DFT results

tetragonal PdCa2H4 in No. 107
functional: DFT (r2SCAN)
formation energy: -0.50 eV/atom

rhombohedral SnLi8O6 in No. 148
functional: HSE06@PBE
calculated smallest direct gap: 5.822 eV

NaSbBr2F2 in C2/c
functional: DD-r2SCANH with spin-orbit coupling
excess of the least direct gap over the band gap by DD-r2SCANH: 0.06 eV

NaZr3N4 in Pm-3m
functional: a learned potential, quasi-harmonic to first order, on a structure that the potential relaxed and DFT didn't
thermal expansion along c at 300 K by a learned potential: 8.3 10⁻⁶/K

orthorhombic Al2BaTe4 in No. 66
functional: r2SCAN+rVV10
formation energy: -1.06 eV/atom

Li paired with O in Al1Ga17In18N36 of 30 nm thickness
functional: VASP (PBE+U)
level above the valence edge: 0.6955 eV
barrier to electron capture: 0.0783 eV
log10 of the SRH lifetime: -8.88 s

CuAlS2, doped with 10^20.2 cm⁻³ Zn, grown at 950 °C with anion share 1 and copper share 1
functional: HSE (33% exact exchange) defect energies with mass action
log10 of the solubility per cm³: 20.30
supersaturation: -0.0258 eV

monoclinic HgKBO3 in No. 15
functional: DFT-PBEsol
calculated least direct gap: 2.19 eV

PtCoO2 in R-3m, +1.5% biaxial strain in the (0001) plane
functional: DFT (r2SCAN)
density of states within about 0.2 eV of the Fermi level: 0.102 states/eV per atom
Drude plasma energy (mean over directions): 4.769 eV
Drude plasma energy (in the basal plane): 5.840 eV
Drude plasma energy (along c): 0.127 eV
resistivity times mean free path, ρλ (mean over directions): 22.68 10⁻¹⁶ Ω m²
resistivity times mean free path, ρλ (in the basal plane): 15.12 10⁻¹⁶ Ω m²

monoclinic Cs2SiTe3 in No. 12
functional: DFT (r2SCAN)
density: 4.06 g/cm³
energy above competing phases: -9 meV/atom
cohesive energy: 3.00 eV/atom

orthorhombic Ga3NP2 in No. 44
functional: DFT-PBEsol
lowest optical phonon at the zone centre (negative if imaginary): 102.6 cm⁻¹
mean lattice thermal conductivity at 300 K: 43.83 W/(m K)
mean lattice thermal conductivity at 300 K with a single isotope of each element: 45.41 W/(m K)

hexagonal Ru3TmB2 in No. 191
functional: DFT-PBE
remark: 4f levels left out
calculated band gap: 0.00 eV

(1 0 0) monoclinic BaTlOBr surface in No. 12
functional: rev-vdW-DF2
surface ionization energy: 5.48 eV

rhombohedral VK3F6 in No. 166
functional: r2SCAN+U
density: 2.67 g/cm³
energy above competing phases: 21 meV/atom

monoclinic BiSb3Se2Te4 in No. 6, two-dimensional crystal, 2 monolayers
functional: PBE+D3(BJ)
cleavage energy: 0.44 J/m2

trigonal Al3P2As in No. 156
functional: DFT-PBEsol
lowest optical phonon at the zone centre (negative if imaginary): 74.86 cm⁻¹
mean electronic relative permittivity: 8.703
mean linear thermal expansion coefficient at 300 K: 3.035 10⁻⁶/K
thermal expansion coefficient across the c axis at 300 K: 2.959 10⁻⁶/K
thermal expansion coefficient along the c axis at 300 K: 3.187 10⁻⁶/K
mean Grüneisen parameter at 300 K: 0.450

triclinic NH4HPBr3 in No. 2
functional: r2SCAN+D4
energy above competing phases: 34 meV/atom

Pt in Fm-3m, -1.5% biaxial strain in the (001) plane
functional: EAM (force field)
volume: 15.0 Å³/atom
observed: unstrained Pt (Fm-3m): volume 15.09 Å³/atom (diffraction)

NbZrCN in P4/mmm, -0.5% uniaxial strain along [100]
functional: DFT-PBEsol
lattice constant c: 4.537 Å
density: 7.685 g/cm³
mean distance to the nearest neighbour: 2.237 Å
shortest distance from Nb to its first shell of neighbours: 2.237 Å
longest distance from Nb to its first shell of neighbours: 2.269 Å
mean transverse strain: 0.132 %

monoclinic Ac2K3Te4I in No. 11
functional: r2SCAN+rVV10
density: 4.07 g/cm³
cohesive energy: 3.85 eV/atom

RhAgCu2 in P4/mmm, on the lattice of NiAgCu2
functional: MACE-MPA-0 (machine-learned potential)
lowest optical phonon at the zone centre (negative if imaginary): 131.5 cm⁻¹

tetragonal SnMnCa3Te2 in No. 129
functional: DFT (r2SCAN)
density: 4.42 g/cm³
energy above competing phases: 12 meV/atom
cohesive energy: 3.79 eV/atom

cubic Al3Li in No. 221, at the lattice parameters of RhAl3
functional: DFT-PBEsol
density of states within about 0.2 eV of the Fermi level: 0.298 states/eV per atom
mean Fermi velocity: 11.79 10⁵ m/s

tetragonal ZnSnO2 in No. 99
functional: vdW-DF2
remark: doubtful
hole mass (harmonic mean over directions): 1.236 m_e

rhombohedral BaH5B in No. 160
functional: DFT (r2SCAN)
volume: 12.2 Å³/atom

epsilon-Ti2N in No. 136, compare: elements
functional: DFT-PBE
volume in PBE: 12.40 Å³ per atom
formation energy in PBE: -1.319 eV per atom
observed: volume 12.37 Å³/atom (diffraction), formation enthalpy -397.4 kJ/mol (handbook value quoted as experimental)

Ba2Au2GeSi in P-6m2
functional: DFT (r2SCAN)
volume: 27.7 Å³/atom

alpha-MoB2 in P6/mmm
functional: DFT-PBEsol
remark: without LO-TO splitting
highest zone-center phonon frequency: 866 cm-1

RbYS2 in R-3m, +0.8% biaxial strain in the (0001) plane
functional: SevenNet-l3i5 (machine-learned potential)
energy relative to the unstrained cell: 0.943 meV/atom
mean in-plane stress, positive in tension: 0.675 GPa

orthorhombic Ag3LiTe4 in No. 62
functional: an independent-particle absorption spectrum (r2SCAN+rVV10, shifted to HSE06's gap)
birefringence at 589 nm: 1.235
refractive index at 589 nm: 4.27
calculated height of the onset of absorption above the band gap: 0.07 eV

ScMoC2 in P63/mmc
functional: DFT (r2SCAN)
spin polarisation of the current, negative for the minority spin: 0.0 %
lowest plasma frequency of any direction: 2.86 eV
highest plasma frequency of any direction: 4.91 eV
resistivity times mean free path: 9.4 10⁻¹⁶ Ω m²
resistivity times mean free path, along the best axis: 7.1 10⁻¹⁶ Ω m²
resistivity times mean free path, along the worst axis: 27.5 10⁻¹⁶ Ω m²

FeNi2Si2 in P-3m1
functional: DFT (r2SCAN)
largest atomic moment: 2.21 μB
magnetisation: 0.00 T
size of the spin polarisation at Fermi level: 0.0 %
lead of parallel spins over the best other order: -41.5 meV per magnetic atom